| compound | space group | case | theory | remark | result | observed |
|---|---|---|---|---|---|---|
| lead tin oxide Pb₂SnO₄ | I4/mmm | - | PET-OMAD-S (machine-learned potential) | - | volume 15 Å³ per atom | - |
| amorphous W₂₅O₇₅ | - | zirconium-for-tungsten substitution, averaged over sites | HSE | this method missed its lab check; a learned potential made the glass | vertical level above valence band (charge -1 to -2) 3.66 eV; vertical level below conduction band (charge -1 to -2) 0.11 eV | - |
| LaIrPt intermetallic | Imma | - | SevenNet-l3i5 (machine-learned potential) | without LO-TO splitting | highest zone-center phonon 180 cm⁻¹ | - |
| NdSBr | P2₁/c | at a temperature of 600 K | r²SCAN+rVV10 | - | median free path (heat carriers) 4.9 nm; median speed (heat carriers) 1.7 km/s; median lifetime (heat carriers) 3.1 ps | - |
| RaHCl₃ | P2₁/c | - | r²SCAN+rVV10 | - | mean Bader basin volume (Ra) 30.2 Å³; mean Bader basin volume (H) 3.0 Å³; mean Bader basin volume (Cl) 33.8 Å³ | - |
| Sr2NH | R-3m | holes | r²SCAN + SOC | The holes are so heavy that they may hop rather than move in bands, which the calculation assumes | Seebeck coefficient at 300 K (doping 1e+18 per cm³) 875 μV/K; Seebeck coefficient at 300 K (doping 1e+19 per cm³) 677 μV/K; Seebeck coefficient at 300 K (doping 1e+20 per cm³) 478 μV/K; Seebeck coefficient at 300 K (doping 1e+21 per cm³) 280 μV/K | - |
| NiAuO2 | R-3m | - | r²SCAN+U | - | log moment slope with log volume 1.05; hydrostatic bulk modulus 157 GPa | - |
| P42/mnm TiO2(100) on Pnma MgB4(100), fit 2 | - | - | r²SCAN+rVV10 | - | work of separation 0.874 J/m²; shortest distance across 1.40 Å; interface dipole 1.61 eV | - |
| BiMoO4 | Pnc2 | - | r²SCAN+U | - | Neel temperature 21 K; mean field temperature 30 K; Curie Weiss temperature 5.6 K | - |
| HfGe2 | Cmcm | - | PBEsol + SOC | - | resistivity rise at 300 K 0.36 % per K; resistivity at 77 K 4.8 μΩ cm; resistivity of 8nm wire along best of three axes at 300 K 48 μΩ cm; current weighted mean free path at 300 K 8.8 nm; Drude lifetime at 300 K 14 fs; electronic thermal conductivity by Wiedemann Franz at 300 K 24 W/(m K) | - |
| Np2Rh2In | P4/mbm | - | r²SCAN | - | states at the Fermi level 0.76 per eV per atom | - |
| C₈H₆Cl₄ | P1̄ | - | r²SCAN+D4 | doubtful | electron effective mass 2.60 electron masses | - |
| Li₃VO₄·8H₂O | P1 | n-type carriers | HSE06 + SOC | The electrons are so heavy that they may hop rather than move in bands, which the calculation assumes | highest power factor over relaxation time (300 K) 5.4 ×10¹⁰ W/(m K² s); highest power factor over relaxation time (600 K) 3.9 ×10¹⁰ W/(m K² s); highest power factor over relaxation time (900 K) 2.9 ×10¹⁰ W/(m K² s) | - |
| monolayer phosphorene on Ru(10-10) | - | - | r²SCAN+rVV10 | the sheet didn't stay whole | unrelaxed work of separation 5.229 J/m²; spacing 1.492 Å; work function of the contact 4.861 eV; change of vacuum level on adding the sheet -0.446 eV | - |
| Nb₂PtSe₂S₄ | C2/m | at a temperature of 600 K | r²SCAN+rVV10 | - | median speed (heat carriers along the worst direction) 1.1 km/s; median lifetime (heat carriers along the worst direction) 34 ps | - |
| Ba2Au3P | Pmm2 | - | r²SCAN | - | interband ε2 (3 eV) 9.3; interband ε2 (5 eV) 6.2 | - |
| Ta6Cu8Be15 | Fm-3m | - | r²SCAN | - | permittivity at 633 nm (ε1) -2.8; permittivity at 633 nm (ε2) 22 | - |
| Zr₄W₂C₃P₃ | C2/c | - | r²SCAN | - | states at the Fermi level 0.27 per eV per atom | - |
| hafnium phosphide Hf₂P | Pnnm | - | r²SCAN | - | shear modulus 83.8 GPa; Young's modulus 213 GPa; Poisson ratio 0.27; density 11.7 g/cm³; hydrostatic bulk modulus 155 GPa; universal anisotropy index 0.32 | - |
| magnesium cadmium mercury selenide Mg₂Cd₂HgSe₅ | Imm2 | - | r²SCAN+rVV10 | - | volume 28 Å³ per atom | - |
| P-3m1 CaMg2As2(0001) on C2/c LuNbO4(010) | - | - | r²SCAN+rVV10 with HSE06 band edges | - | valence offset (film less substrate) 4.75 eV; conduction offset (film less substrate) 1.39 eV | - |
| sodium bismuth magnesium chloride NaBiMgCl₆ | P3̄1c | - | r²SCAN+rVV10 | - | electron mass (in the ab plane) 1.1 m_e; electron mass (along c) 7.6 m_e | - |
| Ba₃BP₃O₁₂ | Ibca | - | r²SCAN | - | volume 15 Å³ per atom | volume = 14.70 Å³/atom (diffraction) |
| Ag₃Sn₄ intermetallic | C2/m | - | r²SCAN | - | permittivity at 633 nm (ε1) -23; permittivity at 633 nm (ε2) 20 | - |
| Zn₂SiS₄ | I4̄2m | holes | HSE06 + SOC | - | Seebeck coefficient at 300 K (doping 1e+18 per cm³) 548 μV/K; Seebeck coefficient at 300 K (doping 1e+19 per cm³) 353 μV/K; Seebeck coefficient at 300 K (doping 1e+20 per cm³) 186 μV/K; Seebeck coefficient at 300 K (doping 1e+21 per cm³) 106 μV/K | - |
| KAl₂SbO₆ | C2/m | - | r²SCAN+rVV10 | - | volume 13 Å³ per atom | - |
| In2SeS2 | I41md | - | r²SCAN+rVV10 | - | computed least direct gap 2.11 eV | - |
| BaPdPtGa3 | Cmcm | - | r²SCAN | - | mean Bader charge (Ba) 1.29 e; mean Bader charge (Pd) -0.78 e; mean Bader charge (Pt) -1.43 e; mean Bader charge (Ga) 0.31 e | - |
| Mg₀.₆Si₀.₄O₁.₀₂N₀.₂₅/SiGe interface | - | - | dielectric-dependent PBE0 | a learned potential made the glass; this method failed its lab check | computed insulator gap 5.773 eV | - |
| C₆H₁₀CdCl₄N₂ | P2₁/c | - | r²SCAN+rVV10 | - | computed least direct gap 4.17 eV | - |
| barium gallium selenide BaGa₂Se₄ | Cccm | erbium-for-barium substitution, in the growth limit that most favours this defect | r²SCAN+rVV10 with HSE06 band edges | - | formation energy with Fermi level at valence band top (charge +1) -0.60 eV; formation energy with Fermi level at valence band top (charge 0) 2.15 eV | - |
| CrGa₂Al₈ intermetallic | C2/m | - | r²SCAN | - | resistivity times mean free path along worst axis 18.9 ×10⁻¹⁶ Ω m² | - |